First-principles data

DFT-PBEsol run on chromatite (calcium chromate) (CaCrO4) finished: mean linear thermal expansion coefficient at 300 K = 8.140 10⁻⁶/K, thermal expansion coefficient across the c axis at 300 K = 4.907 10⁻⁶/K, thermal expansion coefficient along the c axis at 300 K = 14.61 10⁻⁶/K, mean Grüneisen parameter at 300 K = 0.826, heat capacity at constant pressure at 300 K = 110.88 J/(mol K), entropy at 298.15 K = 121.62 J/(mol K); vs observed: linear thermal expansion coefficient = 20.6 10⁻⁶/K (powder, along c, 298 to 848 K, variable-temperature X-ray diffraction), standard entropy = 134 J/(mol K) (tetragonal)
DFT-PBEsol run on wurtzite indium nitride (InN) in P63mc finished: mean linear thermal expansion coefficient at 300 K = 3.652 10⁻⁶/K, mean Grüneisen parameter at 300 K = 0.705, heat capacity at constant pressure at 300 K = 39.32 J/(mol K), entropy at 298.15 K = 46.02 J/(mol K); vs observed: linear thermal expansion coefficient = 3.8 10⁻⁶/K (wurtzite, 298 K), heat capacity = 38.64 J/(mol K) (297 K, differential scanning calorimetry), standard entropy = 10.4 cal/(mol K) (298.15 K)
PET-OMAD-S (machine-learned potential) run on chalcopyrite CuBSe2 finished: mean linear thermal expansion coefficient at 300 K = 7.718 10⁻⁶/K, mean Grüneisen parameter at 300 K = 1.041, heat capacity at constant pressure at 300 K = 85.56 J/(mol K), entropy at 298.15 K = 108.36 J/(mol K)
PET-OMAD-S (machine-learned potential) run on rutile-type silica (SiO2) finished: mean linear thermal expansion coefficient at 300 K = 4.557 10⁻⁶/K, mean Grüneisen parameter at 300 K = 1.260, heat capacity at constant pressure at 300 K = 42.78 J/(mol K), entropy at 298.15 K = 25.239 J/(mol K); vs observed: linear thermal expansion coefficient = 7.8 10⁻⁶/K (stishovite, along a, 300 K), Grüneisen parameter = 1.68 (polycrystal, 298 K, thermal Gruneisen parameter from measured heat capacity), heat capacity = 42.2 J/(mol K) (stishovite, 298 K, assessed from experimental data), standard entropy = 24 J/(mol K) (polycrystal, 298.15 K, thermal relaxation calorimetry)
DFT-r2SCAN run on chalcopyrite copper aluminum diselenide (CuAlSe2) finished: mean linear thermal expansion coefficient at 300 K = 7.997 10⁻⁶/K, mean Grüneisen parameter at 300 K = 0.982, heat capacity at constant pressure at 300 K = 92.32 J/(mol K), entropy at 298.15 K = 133.00 J/(mol K)
DFT-r2SCAN run on chalcopyrite CuBS2 finished: mean linear thermal expansion coefficient at 300 K = 8.096 10⁻⁶/K, mean Grüneisen parameter at 300 K = 1.294, heat capacity at constant pressure at 300 K = 78.76 J/(mol K), entropy at 298.15 K = 81.60 J/(mol K)
PET-OMAD-S (machine-learned potential) run on Mg4Pt3AuSb4 in P-43m finished: mean linear thermal expansion coefficient at 300 K = 12.77 10⁻⁶/K, mean Grüneisen parameter at 300 K = 1.810, heat capacity at constant pressure at 300 K = 290.8 J/(mol K), entropy at 298.15 K = 443.4 J/(mol K)
PET-OMAD-S (machine-learned potential) run on InAl3P4 in Cm finished: mean linear thermal expansion coefficient at 300 K = 2.905 10⁻⁶/K, mean Grüneisen parameter at 300 K = 0.415, heat capacity at constant pressure at 300 K = 170.24 J/(mol K), entropy at 298.15 K = 197.68 J/(mol K)
DFT-r2SCAN run on chalcopyrite magnesium germanium phosphide (MgGeP2) finished: mean linear thermal expansion coefficient at 300 K = 4.075 10⁻⁶/K, mean Grüneisen parameter at 300 K = 0.536, heat capacity at constant pressure at 300 K = 86.76 J/(mol K), entropy at 298.15 K = 100.52 J/(mol K)
DFT-PBEsol run on magnesium oxide (MgO) in Cmc21 finished: mean linear thermal expansion coefficient at 300 K = 4.551 10⁻⁶/K, mean Grüneisen parameter at 300 K = 0.562, heat capacity at constant pressure at 300 K = 36.56 J/(mol K), entropy at 298.15 K = 30.08 J/(mol K); vs observed: MgO (Fm-3m): linear thermal expansion coefficient = 13 10⁻⁶/K (ceramic, 298 to 973 K), heat capacity = 37.15 J/(mol K) (single crystal, 298 K, macrocrystal); MgO (periclase): standard entropy = 6.44 cal/(mol K) (single crystal, 298.15 K, macrocrystal); MgO (phase not stated): Grüneisen parameter = 1.52 (thermodynamic gamma)
DFT-PBEsol run on fluorite-type Sn2Pt finished: mean linear thermal expansion coefficient at 300 K = 11.32 10⁻⁶/K, mean Grüneisen parameter at 300 K = 2.045, heat capacity at constant pressure at 300 K = 75.12 J/(mol K), entropy at 298.15 K = 129.24 J/(mol K)
DFT-r2SCAN run on Nb2InAlO8 in Cm finished: mean linear thermal expansion coefficient at 300 K = 2.780 10⁻⁶/K, mean Grüneisen parameter at 300 K = 0.629, heat capacity at constant pressure at 300 K = 221.6 J/(mol K), entropy at 298.15 K = 216.5 J/(mol K)
DFT-r2SCAN run on SnCd2SiAs4 in I-4 finished: mean linear thermal expansion coefficient at 300 K = 5.443 10⁻⁶/K, mean Grüneisen parameter at 300 K = 0.678, heat capacity at constant pressure at 300 K = 186.80 J/(mol K), entropy at 298.15 K = 291.60 J/(mol K)
PET-OMAD-S (machine-learned potential) run on PbCaF4 in P4/mmm finished: mean linear thermal expansion coefficient at 300 K = 23.89 10⁻⁶/K, mean Grüneisen parameter at 300 K = 2.188, heat capacity at constant pressure at 300 K = 144.12 J/(mol K), entropy at 298.15 K = 181.86 J/(mol K)
PET-OMAD-S (machine-learned potential) run on strontium (Sr) in Fm-3m finished: mean linear thermal expansion coefficient at 300 K = 23.61 10⁻⁶/K, mean Grüneisen parameter at 300 K = 1.046, heat capacity at constant pressure at 300 K = 25.24 J/(mol K), entropy at 298.15 K = 53.66 J/(mol K); vs observed: linear thermal expansion coefficient = 23 10⁻⁶/K, Grüneisen parameter = 0.9, heat capacity = 26.4 J/(mol K) (fcc), standard entropy = 54.4 J/(mol K) (298 K)
DFT-PBEsol run on Ir3Ti in R-3m finished: mean linear thermal expansion coefficient at 300 K = 6.552 10⁻⁶/K, mean Grüneisen parameter at 300 K = 2.287, heat capacity at constant pressure at 300 K = 97.32 J/(mol K), entropy at 298.15 K = 130.68 J/(mol K)
PET-OMAD-S (machine-learned potential) run on Pd2SrAs2 in Fmmm finished: mean linear thermal expansion coefficient at 300 K = 16.51 10⁻⁶/K, mean Grüneisen parameter at 300 K = 2.051, heat capacity at constant pressure at 300 K = 124.20 J/(mol K), entropy at 298.15 K = 206.35 J/(mol K); vs observed: Pd2SrAs2 (I4/mmm): heat capacity = 124 J/(mol K) (300 K, relaxation calorimetry)
DFT-PBEsol run on LT-PtTiGe finished: mean linear thermal expansion coefficient at 300 K = 6.973 10⁻⁶/K, mean Grüneisen parameter at 300 K = 1.586, heat capacity at constant pressure at 300 K = 69.93 J/(mol K), entropy at 298.15 K = 90.96 J/(mol K)
PET-OMAD-S (machine-learned potential) run on B2 ScRh in Pm-3m finished: mean linear thermal expansion coefficient at 300 K = 10.13 10⁻⁶/K, mean Grüneisen parameter at 300 K = 1.763, heat capacity at constant pressure at 300 K = 47.50 J/(mol K), entropy at 298.15 K = 62.90 J/(mol K)
DFT-PBEsol run on gallium phosphide (GaP) in Cmc21 finished: mean linear thermal expansion coefficient at 300 K = 4.411 10⁻⁶/K, mean Grüneisen parameter at 300 K = 0.620, heat capacity at constant pressure at 300 K = 43.74 J/(mol K), entropy at 298.15 K = 53.00 J/(mol K); vs observed: GaP (F-43m): Grüneisen parameter = 0.76 (high-temperature value, thermal expansion), heat capacity = 43.8 J/(mol K) (298 K), standard entropy = 52.33 J/(mol K) (298 K); GaP (cubic, F-43m): linear thermal expansion coefficient = 5.3 10⁻⁶/K
PET-OMAD-S (machine-learned potential) run on zincblende gallium bismuthide (GaBi) in F-43m finished: mean linear thermal expansion coefficient at 300 K = 8.275 10⁻⁶/K, mean Grüneisen parameter at 300 K = 0.765, heat capacity at constant pressure at 300 K = 48.72 J/(mol K), entropy at 298.15 K = 96.86 J/(mol K)
DFT-PBEsol run on In2Cu2TeS3 in C2 finished: mean linear thermal expansion coefficient at 300 K = 6.860 10⁻⁶/K, mean Grüneisen parameter at 300 K = 0.824, heat capacity at constant pressure at 300 K = 187.04 J/(mol K), entropy at 298.15 K = 287.84 J/(mol K)
PET-OMAD-S (machine-learned potential) run on cubic strontium fluoride (SrF2) in Fm-3m finished: mean linear thermal expansion coefficient at 300 K = 18.76 10⁻⁶/K, mean Grüneisen parameter at 300 K = 1.748, heat capacity at constant pressure at 300 K = 70.14 J/(mol K), entropy at 298.15 K = 82.71 J/(mol K); vs observed: linear thermal expansion coefficient = 18.4 10⁻⁶/K (fluorite, 300 K), Grüneisen parameter = 1.62 (298 K, from thermal expansion, thermal and elastic data), heat capacity = 70 J/(mol K) (298 K), standard entropy = 82.1 J/(mol K) (298 K)
DFT-PBEsol run on FeB-type titanium monoboride (TiB) finished: mean linear thermal expansion coefficient at 300 K = 5.643 10⁻⁶/K, mean Grüneisen parameter at 300 K = 1.292, heat capacity at constant pressure at 300 K = 36.02 J/(mol K), entropy at 298.15 K = 27.46 J/(mol K); vs observed: linear thermal expansion coefficient = 8.6 10⁻⁶/K, standard entropy = 24.24 J/(mol K) (298 K)
DFT-r2SCAN run on nickel disilicide (NiSi2) in Fm-3m finished: mean linear thermal expansion coefficient at 300 K = 9.895 10⁻⁶/K, mean Grüneisen parameter at 300 K = 1.732, heat capacity at constant pressure at 300 K = 65.28 J/(mol K), entropy at 298.15 K = 62.67 J/(mol K); vs observed: linear thermal expansion coefficient = 12.06 10⁻⁶/K, standard entropy = 65.3 J/(mol K) (298 K)
DFT-PBEsol run on Sn3CaSe4 in Pm-3m finished: mean linear thermal expansion coefficient at 300 K = 22.89 10⁻⁶/K, mean Grüneisen parameter at 300 K = 2.494, heat capacity at constant pressure at 300 K = 204.96 J/(mol K), entropy at 298.15 K = 358.64 J/(mol K)
DFT-r2SCAN run on ScLuB2O6 in R-3 finished: mean linear thermal expansion coefficient at 300 K = 3.671 10⁻⁶/K, mean Grüneisen parameter at 300 K = 0.720, heat capacity at constant pressure at 300 K = 159.7 J/(mol K), entropy at 298.15 K = 153.7 J/(mol K)
PET-OMAD-S (machine-learned potential) run on rocksalt tin arsenide (SnAs) in Fm-3m finished: mean linear thermal expansion coefficient at 300 K = 18.54 10⁻⁶/K, mean Grüneisen parameter at 300 K = 2.215, heat capacity at constant pressure at 300 K = 50.56 J/(mol K), entropy at 298.15 K = 88.02 J/(mol K)
PET-OMAD-S (machine-learned potential) run on Cd4Te3Se in P-43m finished: mean linear thermal expansion coefficient at 300 K = 3.524 10⁻⁶/K, mean Grüneisen parameter at 300 K = 0.366, heat capacity at constant pressure at 300 K = 194.56 J/(mol K), entropy at 298.15 K = 374.08 J/(mol K)
PET-OMAD-S (machine-learned potential) run on AuMgSb in F-43m finished: mean linear thermal expansion coefficient at 300 K = 18.58 10⁻⁶/K, mean Grüneisen parameter at 300 K = 2.206, heat capacity at constant pressure at 300 K = 74.58 J/(mol K), entropy at 298.15 K = 120.30 J/(mol K)
DFT-r2SCAN run on beta-gallium oxide (Ga2O3) in C2/m finished: mean linear thermal expansion coefficient at 300 K = 4.605 10⁻⁶/K, mean Grüneisen parameter at 300 K = 0.877, heat capacity at constant pressure at 300 K = 91.70 J/(mol K), entropy at 298.15 K = 85.95 J/(mol K); vs observed: linear thermal expansion coefficient = 7 10⁻⁶/K, heat capacity = 91.8 J/(mol K) (298 K), standard entropy = 85 J/(mol K) (β, monoclinic)
DFT-PBEsol run on Sc2SbAs in P4/mmm (remark: doubtful: differences from other cells or methods may come from unequal k-meshes, smearings or other settings) finished: mean linear thermal expansion coefficient at 300 K = 12.15 10⁻⁶/K, mean Grüneisen parameter at 300 K = 1.653, heat capacity at constant pressure at 300 K = 96.28 J/(mol K), entropy at 298.15 K = 132.36 J/(mol K)